Calculated properties

We ran PBE0 on a carbon atom occupying an aluminum lattice site adjacent to a nitrogen atom occupying an oxygen lattice site in alpha-aluminum oxide (R-3c, #167) (remark: C_Al–N_O(-4) has rearranged away from the named sites; C_Al–N_O(-4) may not be converged; the host may rearrange around C_Al–N_O(-4)) and found that its trap level E_t − E_v (-4/-3) is 7.69 eV. When strontium calcium lanthanum oxide (SrCaLa4O8) (Amm2, #38) is calculated with DFT (r2SCAN) (remark: doubtful), the orientationally averaged effective hole mass (harmonic average) is 2.652 mₑ. When intermetallic MgPd6Ga5 (Cmmm, #65) is calculated with DFT (r2SCAN), the PDOS(E_F) of palladium 4d orbitals per eV per atom of Pd is 0.23, the PDOS(E_F) of gallium 4s orbitals per eV per atom of Ga is 0.094 and the PDOS(E_F) of gallium 4p orbitals per eV per atom of Ga is 0.33. When BaLaN4 (C2) is calculated with DFT (r2SCAN), the stiffness coefficient c44 is 60.6 GPa, the stiffness coefficient c55 is 47.2 GPa, the stiffness coefficient c66 is 46.0 GPa, the stiffness coefficient c15 is -26.4 GPa, the stiffness coefficient c25 is 26.9 GPa and the stiffness coefficient c35 is -3.6 GPa. We ran hybrid DFT (HSE06) on A15 trimolybdenum silicide and found that its cell volume per atom is 14.3 Å^3/atom. As measured, Mo3Si (Pm-3n) has a volume of 14.64 Å³/atom (diffraction). When intermetallic HfMn3Co4 (Im-3m, #229) is calculated with DFT (r2SCAN), the bulk modulus B_0 is 181 GPa. We ran DFT (r2SCAN) on a neutral phosphorus monovacancy in alpha-BaO8P2Sn (P-rich regime) and found that its unrelaxed defect formation energy is 16.69 eV and its ΔM_net is 1 μ_B. We ran DFT (r2SCAN) on iron germanide (Pnma, #62) and found that its logarithmic volume derivative of the magnetic moment is 1.19 and its incompressibility K is 126 GPa. Measurements on FeGe (cubic B20, P213) find a bulk modulus of 135 GPa (230 K, high-pressure synchrotron powder diffraction).